compound	space group	system	experimental value	functional	remark	result
Sb2Si3S9	P63/m	ε_biax = +1% in the (0001) plane	-	HSE06+D3(BJ)	-	calculated min. direct gap 2.881 eV
Ca5Ga6O14	Cmc21	-	-	r²SCAN with HSE06 band edges	-	p-type doping limit above the VBM 1.19 eV; n-type Fermi-level limit below the conduction band edge 0.17 eV
MgCdHg4S6	Cm	-1.6% [100] uniaxial strain	-	PET-OMat-S (machine-learned potential)	-	average volume per atom 26 Å^3/atom
ordered PbZr0.25Ti0.75O3	I4mm	conduction-band electrons	-	HSE06 + spin-orbit coupling	-	(S²σ/τ)_max at T = 300 K 16 ×10¹⁰ W/(m K² s); (S²σ/τ)_max at T = 600 K 31 ×10¹⁰ W/(m K² s); (S²σ/τ)_max at T = 900 K 43 ×10¹⁰ W/(m K² s)
TiSiO4	F-43m	point defect Al_Si	-	HSE06	further charges may be stable	(0/−) charge transition level above the VBM 0.96 eV; (0/−) charge transition level below the CBM 4.89 eV
ZrSnSe3	C2/m	-	ZrSnSe3 (orthorhombic needle-like phase, Pnma): band gap = 1.07 eV (powder, diffuse reflectance)	r²SCAN + spin-orbit coupling	-	r²SCAN bandgap including SOC 0.79 eV
BaAu2GeSeS3	P1	-	-	r²SCAN + spin-orbit coupling	The undoped crystal's own electrons and holes change the coefficient by 10 μV/K or more up to 10¹⁸ per cm³ at 900 K, and the second set's often at heavier doping and lower temperature too. Those values hang on the gap, and on giving electrons and holes the same relaxation time. r2SCAN usually makes a gap too narrow. HSE06 gives these bands a gap of 1.44 eV	σ/τ at zero doping and T = 600 K 0.00027 ×10¹⁸ per Ω m s; σ/τ at zero doping and T = 900 K 0.012 ×10¹⁸ per Ω m s
SiO2(amorphous)/HfO2(largely crystalline) with a layer of 50% Ca–50% Po mixed oxide	-	-	-	r2SCAN	a learned potential made the glass	thickness added by the inserted layer 2.600 Å; formation energy per cation from the crystalline oxide -0.422 eV
In2AlP3	I-4m2	-	-	r2SCAN	-	energy offset between the first and second valence bands 0.00 eV
MoTe2	P-6m2	point defect Mo_i, growth conditions giving the lowest defect formation energy	-	r²SCAN+rVV10 with HSE06 band edges	-	formation energy (charge 0, Fermi level at VBM) 4.73 eV; formation energy (charge -1, Fermi level at VBM) 6.13 eV
ReNiSn	P4/nmm	-	-	PBEsol+DMFT	-	maximum dynamically screened moment of a d shell in the paramagnetic state 0.058 Bohr magnetons; largest equal-time local magnetic moment of any d shell 1.020 Bohr magnetons; effective mass enhancement 1.080
La2PdAgGe2	P-6m2	-	-	r2SCAN	-	unit-cell parameter a 4.420 Å; c-axis lattice parameter 8.434 Å; density 7.416 g/cm^3; average nearest-neighbor distance 2.787 Å
CuAl2O4	Fd-3m	-	volume = 9.40 Å³/atom (diffraction)	r2SCAN	-	average volume per atom 9 Å^3/atom
Cu2NiF9	C2	-	-	r²SCAN+U	-	average volume of copper atoms by Bader partitioning 6.8 Å³; average volume of nickel atoms by Bader partitioning 6.9 Å³; average volume of fluorine atoms by Bader partitioning 14.0 Å³
Mg6SeS5	C2/m	Eu on Mg's site, site 8j at 0.24 0.33 0.75	-	r²SCAN with HSE06 band edges	-	zero-phonon line energy E_ZPL for capture of an electron by the defect with charge +1 2.11 eV; Franck–Condon shift for electron capture at charge +1 0.36 eV; average phonon energy for electron capture in charge state +1 41 meV; lower bound to the Huang-Rhys S factor for electron capture at a centre in charge state +1 8.9; classical electron capture barrier for charge state +1 2.10 eV; luminescence band maximum for radiative capture of an electron by the defect with charge +1 1.75 eV
Tb3WB7	Cmcm	-	-	r2SCAN	-	total DOS at the Fermi energy calculated with SOC 0.14 per eV per atom
YScAu2	P4/mmm	-	-	r2SCAN	-	average volume per atom 21 Å^3/atom
Mo2TaVC4	R-3m	-	-	MACE-MPA-0 (machine-learned potential)	-	wavenumber of the lowest-lying optical phonon at the Brillouin zone centre (negative if imaginary) -53.15 cm^-1
VAs2O7	P21	-	-	r²SCAN+U	-	main component V_zz of the EFG tensor at V 7.64 ×10²¹ V/m²; asymmetry parameter of the electric field gradient at V 0.41; absolute value of eQV_zz/h at the vanadium nucleus 9.61 MHz; highest V NQR frequency 2.02 MHz
ordered In0.25Ga0.25Al0.5N	P-42m	ε_biax = -1% in the (001) plane	-	PBEsol	-	average volume per atom 12 Å^3/atom
zinc-blende GaP	F-43m	point defect Mg_Ga, growth conditions giving the lowest defect formation energy	-	r²SCAN with HSE06 band edges	-	formation energy (E_F = E_g/2) 0.44 eV
Ti5RhGa6	Immm	-	-	r2SCAN	-	CIELAB lightness L* 77; CIE 1976 a* coordinate 0.00; CIE 1976 b* coordinate 5; chroma (C*_ab) 5
CsPdPaSe3	P21/m	-	-	r²SCAN+rVV10	-	calculated energy band gap 0.0 eV
CuZn3InS5	P1	point defect V_S, under growth conditions most conducive to the defect, on the 1a site at (0.37, 0.2, 0.4)	-	r²SCAN with HSE06 band edges	further charges may be stable	formation energy (charge +2, Fermi level at VBM) 0.48 eV; formation energy (charge +1, Fermi level at VBM) 1.89 eV; formation energy (charge 0, Fermi level at VBM) 2.48 eV